DFT results

Calculations on LaNiBN (space group P4/nmm) with hybrid DFT (HSE06) yield a calculated band gap of 0.0 eV. Experimentally, it has a band gap of 0 eV (a metal, no gap). With DFT-PBEsol, we obtain for TiMoC (space group I41md) a resistivity times mean free path, ρλ (in the basal plane) of 12.24 10⁻¹⁶ Ω m², a resistivity times mean free path, ρλ (along c) of 17.56 10⁻¹⁶ Ω m², a Poisson's ratio (Hill average) of 0.325, a longitudinal speed of sound in a polycrystal of 6.851 km/s, a transverse speed of sound in a polycrystal of 3.489 km/s and an elastic Debye temperature of 499.9 K. Calculations on antifluorite dirubidium telluride with DFT-PBE yield a calculated band gap of 1.9 eV. Measurements on Rb2Te (phase not stated) find a band gap of 3.3 eV. Calculations on BaMg2Sb2 (space group C2/m) with DFT-PBE yield a volume of 34 Å³/atom. In experiments on BaMg2Sb2 (P-3m1), the volume is 31.92 Å³/atom (diffraction). With DFT (r2SCAN), we obtain for Nd2O2I (space group I4/mmm) a formation energy of -3.0 eV/atom. Calculations on Li2MgHfO4 (space group Imm2) with DFT (r2SCAN) yield a calculated least direct gap of 4.42 eV. Calculations on half-Heusler MgCuSb with DFT-PBEsol yield a density of states within about 0.4 eV of the Fermi level of 0.150 states/eV per atom. With DFT (r2SCAN), we obtain for a Hf dopant on a Ti site in TiCrC2 (space group R-3m) (1 in 7) a mean distance from the doped site to its 6 nearest neighbours of 2.212 Å. Calculations on ε-Au3In with DFT (r2SCAN) yield a density of 15.92 g/cm³, an energy above competing phases of 1 meV/atom, a cohesive energy of 3.31 eV/atom and a states at Fermi level of 0.31 per eV per atom. Calculations on LaB2N3 (space group P-62m) with hybrid DFT (HSE06) yield a calculated least direct gap of 2.53 eV. With PET-MAD-S 1.6 (machine-learned potential), we obtain for ZrTiNb2Si4 (space group Pmmm) (1 + 1 superlattice) a volume of 16 Å³/atom. Calculations on LuCuTe2 (space group P3m1) with hybrid DFT (HSE06) yield a calculated least direct gap of 2.17 eV.